tetragonal GeInO6W (#102) by r2SCAN+U -> electron DOS effective mass 5.0 m_0, effective density of states for electrons at T = 300 K 2.8e+20 per cm³, energy difference from the first conduction band to the next with the same spin 0.13 eV, effective mass (holes) 4.2 m_0, density of states effective mass of holes 9.5 m_0, Nv at 300 K 7.3e+20 per cm³
TlTiF4 (C2/c) by DFT-HSE06 -> calculated minimum direct band gap 3.24 eV, calculated energy gap including spin-orbit interaction 3.04 eV
orthorhombic HgPrRbSe3 (#63) by r2SCAN+rVV10 -> conduction-band effective mass 0.26 m_0
LaRuBN (P4/nmm) by DFT-r2SCAN -> magnitude of the Ru quadrupole coupling constant 102 MHz, highest ν_NQR(Ru) 30.5 MHz, boron electric field gradient (Vzz) -1.35 ×10²¹ V/m², asymmetry parameter η of the B EFG tensor 0.00, magnitude of the B quadrupole coupling constant 1.33 MHz, highest ν_NQR(B) 0.663 MHz
monoclinic Co3Li4NiO16P4 (#6) by r2SCAN+U -> nickel electric field gradient (Vzz) -0.98 ×10²¹ V/m², asymmetry parameter η of the Ni EFG tensor 0.14, magnitude of the Ni quadrupole coupling constant 3.83 MHz, highest ν_NQR(Ni) 1.92 MHz
tetragonal zinc orthotitanate, -1.5% biaxial strain in the (001) plane by DFT-HSE06 -> lattice parameter a 5.924 angstrom, cell parameter along the c axis 8.577 angstrom, density ρ 5.355 g cm⁻³, mean distance to the closest neighbouring atom 1.944 angstrom, shortest Zn–X distance (X in the first shell) 1.970 angstrom, maximum distance from Zn to its first-shell neighbors 2.142 angstrom [experiment: unstrained Zn2TiO4 (P4322): a = 5.993, c = 8.427 Å (diffraction); unstrained Zn2TiO4 (spinel, Fd-3m): density = 5.32 g/cm³ (X-ray density)]
orthorhombic Ag5As (#65) by DFT-r2SCAN -> modulus of elasticity in shear 24.9 GPa, Young modulus 69.0 GPa, Poisson's ratio σ 0.38, density ρ 9.69 g cm⁻³, bulk modulus (K) 99.5 GPa, A^U 0.71
triclinic Ca2Cu2LaScSe6 (#2), 2 + 2 superlattice by DFT-r2SCAN -> calculated bandgap energy 0.8 eV
monoclinic Cd2Cs3KSn2 (#6) by r2SCAN shifted to the HSE06 gap -> n∞ 3.20, high-frequency dielectric constant ε∞ 10.2, refractive index n (λ = 589 nm) 3.64, zero-frequency electronic birefringence Δn(0) 0.691, optical anisotropy Δn (589 nm) 1.194, photon energy at which the direct absorption coefficient reaches 1 μm⁻¹ 0.73 eV
tetragonal Pd2SrZn2 (#139) by DFT-r2SCAN -> volume 20 Å³/atom
Ta6ReAu (Pm-3), (210) surface by DFT-r2SCAN -> vacuum work function 4.3 eV
cubic FNSn2Sr6 (#225), 119Sn Mössbauer spectrum by r2SCAN+rVV10 -> tin isomer shift referenced to SnO2 or CaSnO3 1.72 mm/s, QS(Sn) 0.00 mm/s
Ti2VMo5N4 (Pmm2), neutral Ti vacancy (site 1 of 2), 24-atom cell by DFT-HSE06 -> density of electronic states g(E) within roughly 0.4 eV on either side of the Fermi level 0.403 states/eV per atom
NiIrO4 (Cmmm) by r2SCAN+U -> magnetic moment per atom 0.0 μ_B/atom
(010) orthorhombic Ag2BaO4Si surface (#23), sites: 1 by the study of adsorption in the RPA (on RPBE's orbitals and r2SCAN's structures) -> E_ads^RPA(CO) -0.23 eV
FeF3 (Pmma) by r2SCAN+U -> density ρ 3.69 g cm⁻³, energy relative to competing phases 154 meV atom⁻¹ [experiment: FeF3 (D0_12, R-3c): density = 3.52 g/cm³]
geikielite (MgTiO3) (R-3), Li on Mg's site by r2SCAN with HSE06 band edges -> ε(0/-1) − Ev 0.98 eV, Ec − ε(0/-1) 4.33 eV
rhombohedral potassium niobate by DFT-HSE06 -> calculated bandgap energy 3.7 eV
triclinic HfNa2O7Si2 (#2), O vacancy, site 2i at 0.32 0.78 0.04 by DFT-HSE06 -> ε(+2/0) − Ev 3.51 eV, Ec − ε(+2/0) 2.97 eV, ε(0/-1) − Ev 6.19 eV, Ec − ε(0/-1) 0.29 eV
silver in nickel at 700 K by DFT-r2SCAN -> grain-boundary segregation free energy ΔG_seg -0.615 eV, segregation energy at the most favorable site -0.917 eV, volume change per solute atom 6.729 Å³
film of Ca2SnO4(101) (Pbam) on SnO2(110) (P42/mnm) by r2SCAN+rVV10 with HSE06 band edges -> valence-band edge of Ca2SnO4 above that of SnO2 1.48 eV, conduction-band edge of Ca2SnO4 above that of SnO2 3.10 eV
monoclinic K2S4TbTm (#10) by r2SCAN+rVV10 shifted to the HSE06 gap -> n∞ 2.16, high-frequency dielectric constant ε∞ 4.67, refractive index n (λ = 589 nm) 2.26, zero-frequency electronic birefringence Δn(0) 0.102, optical anisotropy Δn (589 nm) 0.129, Abbe value 16
ScZn3P3 (P63/mmc) by DFT-r2SCAN -> electron eff. mass (ab plane) 0.52 m_0, effective electron mass in the c direction 3.9 m_0
orthorhombic SrSnO3 (strontium stannate) (#20), N dopant on an O site (site 1 of 4), 1 in 24 by DFT-HSE06 (remark: doubtful) -> calculated largest Eg near the Fermi energy 1.755 eV [experiment: SrSnO3 (Pnma): optical gap = 3.88 eV (298 K, direct allowed transition, undoped, UV-visible absorption)]
tetragonal zinc phosphide by DFT-r2SCAN -> volume 18 Å³/atom [experiment: volume = 18.59 Å³/atom (diffraction)]
orthorhombic C4Ta3 (#71) by RPA@r2SCAN (remark: doubtful: the cell's symmetry or starting geometry may have kept it from a lower structure) -> ΔEf 0.3 eV per atom
hexagonal zinc indium sulfide (#186) by r2SCAN+rVV10 -> average Bader volume of Zn 13.4 Å³, average Bader volume of In 16.9 Å³, average Bader volume of S 28.0 Å³
tetragonal Cr2MoNPt (#123) by DFT-r2SCAN -> reflectance at a wavelength of 450 nm 56 %, reflectance at a wavelength of 550 nm 52 %, reflectance at a wavelength of 633 nm 56 %, reflectance at a wavelength of 650 nm 57 %
orthorhombic Mo5Nb6Zn (#71) by DFT-r2SCAN -> absorption cross section per unit volume of a small sphere in water from 400 to 700 nm 10 μm²/μm³, absorption cross section per unit volume of a small sphere in water from 700 to 1350 nm 3.1 μm²/μm³
orthorhombic LaTe3 (lanthanum tritelluride) (#63) by r2SCAN+D4 -> bulk modulus B 40 GPa
MgSc2SnO6 (R3) by DFT-r2SCAN (remark: signs depend on the cell's orientation) -> second-order NLO tensor element d33 -3.47 pm/V, second-order NLO tensor element d11 1.67 pm/V, second-order NLO tensor element d31 1.29 pm/V, second-order NLO tensor element d22 0.39 pm/V
hexagonal Li3Sn4Zn2 (#194) by HSE06+SOC -> Seebeck coefficient at zero doping and 600 K with 1/τ(E) ∝ DOS(E) -14 μV K⁻¹, Seebeck coefficient at zero doping and 900 K with 1/τ(E) ∝ DOS(E) -16 μV K⁻¹